Reported measurements

formula & method & unit cell volume \\
\hline
Sc2Si2O7 (C2/m, Z = 2, diffraction) & experiment & 252.3 Å³, or 11.47 Å³ per atom \\
C9H10AgN4 (P-1, 48 atoms per cell, 273 K, diffraction) & experiment & 518.8 Å³, or 10.81 Å³ per atom \\
TlBr (Pm-3m, Z = 1) & experiment & 63.26 Å³, or 31.63 Å³ per atom \\
Co3O4 (Fd-3m, 56 atoms per cell, diffraction) & experiment & 524.6 Å³, or 9.37 Å³ per atom \\